[DFT (r2SCAN)] TiNdGe in P4/nmm: average Bader volume of Nd = 23.9 Å3, average Bader volume of Ti = 14.2 Å3, average Bader volume of Ge = 30.1 Å3
[DFT (r2SCAN)] Al (aluminium): density = 2.83 g/cc, crystal binding energy relative to isolated atoms = 3.60 eV per atom, total DOS at the Fermi energy = 0.371 per eV per atom [observed: density = 2.71 g/cm³ (fcc, 293 K), cohesive energy = 3.43 eV per atom (with the zero-point energy taken out)]
[hybrid DFT (HSE06)] HfS2 in R-3m, Gd on Hf's site (remark: 4f levels left out): (0/1-) level relative to the valence band maximum = 0.03 eV, (0/1-) level's depth below the conduction band minimum = 1.75 eV
[DFT (r2SCAN)] In4P6N12S in Cm: mean longitudinal optical phonon energy = 55 meV
[r²SCAN+rVV10] Ba3K2Br8 in Cmmm: me* (DOS) = 4.6 m0, effective density of states for electrons at T = 300 K = 2.5e+20 per cm³, energy separation between the two lowest conduction bands = 0.33 eV, effective hole mass = 1.6 m0, DOS effective mass m*_DOS (holes) = 2.4 m0, VB effective density of states at 300 K = 9.6e+19 per cm³
[hybrid DFT (HSE06)] AgLaSrSe3 in Cmcm: calculated energy band gap = 2.28 eV
[r²SCAN+rVV10] Pb4O2SCl2 in C2/m: in-plane electron effective mass = 0.29 m0, me* (DOS) = 0.31 m0, effective density of states for electrons at T = 300 K = 4.2e+18 per cm³, energy separation between the two lowest conduction bands = 1.08 eV, effective hole mass = 0.80 m0, effective hole mass in the layer plane = 0.92 m0
[DFT (r2SCAN)] Co8Nb3Hf in R3m: magnitude of the spin contribution to the hafnium magnetic moment in the presence of SOC = 0.22 Bohr magnetons, total spin mag. moment incl. SO coupling = 11.69 μB per formula unit
[rev-vdW-DF2] N in C2221: energy at which optical absorption first reaches 10 per micrometre = 8.154 eV, optical reflectance for 589 nm light = 3.114 %, real part of the complex refractive index at 589 nm = 1.429, k at 589 nm = 0.000, real part of the complex refractive index at 193 nm = 1.613, k at 193 nm = 0.000 [observed: N2 (solid): refractive index = 1.22 (at 488 nm, 60 K)]
[DFT-PBEsol] VMnKF6 in P312, under biaxial strain of -3% in the (0001) plane: magnetization M = 0.78 μB per atom
[r²SCAN+rVV10] SnCa5Te6 in C2/m: hull distance = 19 meV per atom, crystal binding energy relative to isolated atoms = 4.10 eV per atom, density = 4.67 g/cc, E_form (SOC) = -1.623 eV per atom
[DFT (r2SCAN)] ScZrN2 in R-3m: Allen-Dynes logarithmic average frequency ωln calculated with the r2SCAN functional = 39.4 meV, clean-limit London penetration depth (r2SCAN) = 37 nm, intrinsic coherence length ξ0 from r²SCAN = 251 nm, superconducting gap variation over the Fermi surface (r2SCAN) = 37 %, r2SCAN product λ⟨ω²⟩ of EPC constant and mean square phonon frequency = 1088 meV²
[DFT (r2SCAN)] ScCr6Ge6 in Amm2: main component Vzz of the EFG tensor at Sc = 1.48 ×10²¹ V/m², quadrupole asymmetry parameter for scandium = 0.26, size of the Sc NMR quadrupolar coupling CQ = 7.89 MHz, highest pure quadrupole resonance frequency of scandium = 1.68 MHz
[HSE06+SOC] BeZn2O3 in Imm2, hole transport: 300 K Seebeck coefficient when doped to 1e+18 carriers per cubic centimeter = 584 μV K⁻¹, 300 K Seebeck coefficient when doped to 1e+19 carriers per cubic centimeter = 386 μV K⁻¹, 300 K Seebeck coefficient when doped to 1e+20 carriers per cubic centimeter = 199 μV K⁻¹, 300 K Seebeck coefficient when doped to 1e+21 carriers per cubic centimeter = 68 μV K⁻¹
[r²SCAN+rVV10 shifted to the HSE06 gap] C12H10Hg in P2_1/c: long-wavelength index of refraction = 1.89, ε∞ = 3.59, real part of the complex refractive index at 589 nm = 1.95, birefringence Δn at long wavelengths = 0.236, Δn(589 nm) = 0.264, V-number = 22
[PBEsol+DMFT] TaTi2Ge in Fm-3m: largest screened d-shell local moment in the paramagnetic phase = 0.096 Bohr magnetons, max. instantaneous d moment = 1.623 Bohr magnetons, quasiparticle mass enhancement = 1.123
[DFT (r2SCAN)] Sn2Rh9Ta in P4/mmm: imaginary part of the dielectric constant due to interband transitions at 0.5 eV = 76, imaginary part of the dielectric constant due to interband transitions at 0.75 eV = 57, imaginary part of the dielectric constant due to interband transitions at 1 eV = 49, imaginary part of the dielectric constant due to interband transitions at 1.25 eV = 42, imaginary part of the dielectric constant due to interband transitions at 1.5 eV = 40, imaginary part of the dielectric constant due to interband transitions at 2 eV = 33
[r²SCAN+D3(BJ)] GeSeS in Pmmn, superlattice period 4 + 4 (remark: doubtful): mh* (harmonic average over directions) = 0.772 m0
[DFT (r2SCAN)] Zn2Ag2Ca in I4/mmm: optical reflectivity R at 450 nm = 81 %, optical reflectivity R at 550 nm = 84 %, optical reflectivity R at 633 nm = 86 %, optical reflectivity R at 650 nm = 86 %
[DFT (r2SCAN)] Zn2Pd3Zr in P-3m1: imaginary part of the dielectric constant due to interband transitions at 3 eV = 11, imaginary part of the dielectric constant due to interband transitions at 5 eV = 8.0
[DFT (r2SCAN)] ScNiAl2 in Cmcm: CIELAB lightness L* = 78, CIE 1976 a* coordinate = 0.00, CIE 1976 b* coordinate = 5, CIE 1976 a,b chroma = 5
[r²SCAN+U, scaled to measurement] MoMg3N4 in Pmn2_1: Mn²⁺ luminescence energy from r2SCAN+U = 2.18 eV
[hybrid DFT (HSE06)] Bi2Ge2Te5 in R3m: calculated lowest direct bandgap = 0.55 eV, calculated Eg^SOC = 0.00 eV
[DFT (r2SCAN)] Rh4YCaGe4 in P4/mmm: g(EF) = 0.40 per eV per atom
[TM] TaSiCSn in R3m: heat of formation = 0.64 eV per atom
[r²SCAN+U] Cr3P4O14 in P-1: me* (DOS) = 6.3 m0, effective density of states for electrons at T = 300 K = 4e+20 per cm³, gap to the next-higher conduction band in the same spin channel = 0.01 eV, energy offset to the CBM of the other spin channel = 0.83 eV, effective hole mass = 18 m0, DOS effective mass m*_DOS (holes) = 8.9 m0
[hybrid DFT (HSE06)] NbHfCrO6 in P4_2nm: largest magnitude of the magnetisation integrated over one Cr-centred atomic sphere = 2.47 Bohr magnetons
[r²SCAN+SOC] Mo2Ag2Cu in I4mm, at 12 GPa: calculated energy band gap = 0.00 eV
[r²SCAN+rVV10] Y4SbAs2P in P2/m: occupied As 4s band centre relative to EF = -10.46 eV, electron occupation of the 4p subshell per arsenic atom = 4.0, occupied As 4p band centre relative to EF = -2.36 eV, electron occupation of the 3p subshell per phosphorus atom = 4.0, occupied P 3p band centre relative to EF = -2.30 eV
[r²SCAN+SOC] AlPtMn2 in I-4m2: MCA constant = 2.95 MJ/m³, E_MCA = 0.53 meV per magnetic atom
[r²SCAN+U+rVV10 and HSE06] MnZrF6·5H2O in C2: elastic tensor component C44 = 9.5 GPa, elastic tensor component C55 = 9.9 GPa, elastic tensor component C66 = 11.8 GPa, elastic tensor component C15 = -1.9 GPa, elastic tensor component C25 = 0.9 GPa, elastic tensor component C35 = 0.2 GPa
[DFT (r2SCAN)] Ag3Au4Ge in I4/mmm: optical reflectivity R at 450 nm = 63 %, optical reflectivity R at 550 nm = 69 %, optical reflectivity R at 633 nm = 72 %, optical reflectivity R at 650 nm = 72 %